{"formula": "Ti4C3P", "sg": "R-3m", "xc": "r2SCAN", "CIELAB lightness L*": 74, "CIELAB a*": 0.00, "b*": -1, "C* value in CIELAB color space": 1}
{"formula": "LiCa4B3N6", "sg": "Im-3m", "xc": "an estimate of Ce³⁺'s light (PBEsol ΔSCF and a learned potential's force constants)", "Ce(III) luminescence Stokes shift (est.) [eV]": 0.29, "estimated spectral width of each of the two luminescence bands of trivalent cerium at room temperature [meV]": 228}
{"formula": "alpha-BeSO4", "xc": "r²SCAN+D3", "calculated E_g [eV]": 7.96}
{"formula": "GeS2", "sg": "P4_2/nmc", "case": "S(Ge) center", "xc": "r²SCAN+rVV10 with HSE06 band edges", "FWHM at room temperature of the luminescence from hole capture by a centre of charge -1 [eV]": 0.38}
{"formula": "P6_3mc InN(10-10)/Cm AlGa3N4(010) [wurtzite (11-20)] interface", "xc": "r²SCAN+rVV10", "W_sep [J/m²]": 2.10, "closest atomic contact across the interface [Å]": 1.54, "interface dipole (ID) [eV]": 0.0252}
{"formula": "intermetallic La3Pt2Ga9", "sg": "Immm", "xc": "r2SCAN", "mean atomic volume [Å³ per atom]": 19.9}
{"formula": "TiNbSiC", "sg": "P-6m2", "xc": "PET-OMat-S (machine-learned potential)", "lowest zone-center optical phonon frequency (negative if imaginary) [cm-1]": 102.2}
{"formula": "Y3BS2", "sg": "Fddd", "xc": "r2SCAN", "boron electric field gradient (V_zz) [×10²¹ V/m²]": 0.06, "B quadrupolar asymmetry parameter η_Q": 0.71, "magnitude of the B quadrupole coupling constant [MHz]": 0.057, "highest nuclear quadrupole resonance frequency of boron [MHz]": 0.031}
{"formula": "BaSrSb2O6", "sg": "Cm", "xc": "HSE06", "calculated lowest direct bandgap [eV]": 2.654, "median of the optical transition energies [eV]": 7.218}
{"formula": "I4/mmm In(001)/Pnma Ni2Si(001) interface", "xc": "r²SCAN+rVV10", "W_sep [J/m²]": 2.40, "closest atomic contact across the interface [Å]": 2.53, "work function difference (film minus the substrate) [eV]": -0.652}
{"formula": "Tb5Br8 (terbium bromide)", "sg": "C2/m", "xc": "r²SCAN+rVV10", "avg. Bader vol. (Tb) [Å^3]": 22.2, "avg. Bader vol. (Br) [Å^3]": 35.3}
{"formula": "ZrTaC2", "sg": "R-3m", "case": "1 + 1 superlattice", "xc": "r2SCAN", "mean atomic volume [Å³ per atom]": 12.0}
{"formula": "D03-ordered Fe3Al", "case": "+1% biaxial strain in the (001) plane", "expt.": "unstrained Fe3Al (Fm-3m): ordered moment = 1.5 μB (for Fe)", "xc": "WC", "N(E) within ~0.2 eV of E_F [states/eV per atom]": 0.945, "Fermi-surface average of v_F [10⁵ m/s]": 2.489, "DOS spin polarization near E_F [%]": -44.83, "highest spin moment of any atom [μ_B]": 2.386}
{"formula": "C8H7IO2Ru", "sg": "P-1", "xc": "r²SCAN+rVV10", "average electron effective mass [mₑ]": 2.40}
{"formula": "Cr2(PO4)I", "sg": "P2_1/c", "xc": "r²SCAN+U", "m_e* at 14° from the ab-plane normal [mₑ]": 2.3}
{"formula": "intermetallic Hf3PdAu2Al3", "sg": "P-62m", "xc": "r2SCAN", "density of states at the Fermi level [per eV per atom]": 0.27}
{"formula": "MnIr4", "sg": "I4/m", "case": "(001) surface, 3.8 Å film", "xc": "PBEsol", "remark": "not the ground state", "highest spin moment of any atom [μ_B]": 3.483}
{"formula": "intermetallic ScRhZn11", "sg": "C2/m", "xc": "r2SCAN", "Drude plasma frequency [eV]": 4.37, "v_F,rms [×10⁵ m/s]": 5.63, "electrical resistivity times electron MFP [×10⁻¹⁶ Ω m²]": 15.8, "lowest Drude plasma frequency [eV]": 4.26, "Drude plasma energy (maximum over directions) [eV]": 4.55, "ρλ along the most favorable axis [×10⁻¹⁶ Ω m²]": 15.3}
{"formula": "monoclinic LaTaO4", "expt.": "highest zone-centre phonon = 832 cm⁻¹ (polycrystal, 97.5% dense, infrared reflectivity fit)", "xc": "r2SCAN", "remark": "without LO-TO splitting", "ω_max(Γ) [cm-1]": 865}
{"formula": "SnNb2O6 (tin niobium oxide)", "sg": "C2/c", "expt.": "optical gap = 2.33 eV (roughly, with about 2.45 eV in most powders from a flux, at an unstated temperature, by diffuse reflectance)", "xc": "r2SCAN", "r2SCAN band gap before spin-orbit correction [eV]": 1.93}
{"formula": "intermetallic AgGa4Al3", "sg": "C2/m", "xc": "r2SCAN", "B_0 [GPa]": 57}
{"formula": "BaNd2FeS5 (barium neodymium iron sulfide)", "sg": "I4/mcm", "xc": "r²SCAN+U", "remark": "has imaginary modes; without LO-TO splitting", "ω_max(Γ) [cm-1]": 376}
{"formula": "C14H4Br10", "sg": "P-1", "xc": "r²SCAN+rVV10", "conduction-band effective mass at 13° from [11−1] [mₑ]": 0.39, "conduction-band effective mass at 20° from [111] [mₑ]": 0.64, "electron effective mass in a direction tilted 18 degrees from the a axis [mₑ]": 6.0}
{"formula": "MgMnZn", "sg": "P4/nmm", "xc": "HSE06", "mean atomic volume [Å³ per atom]": 14.9}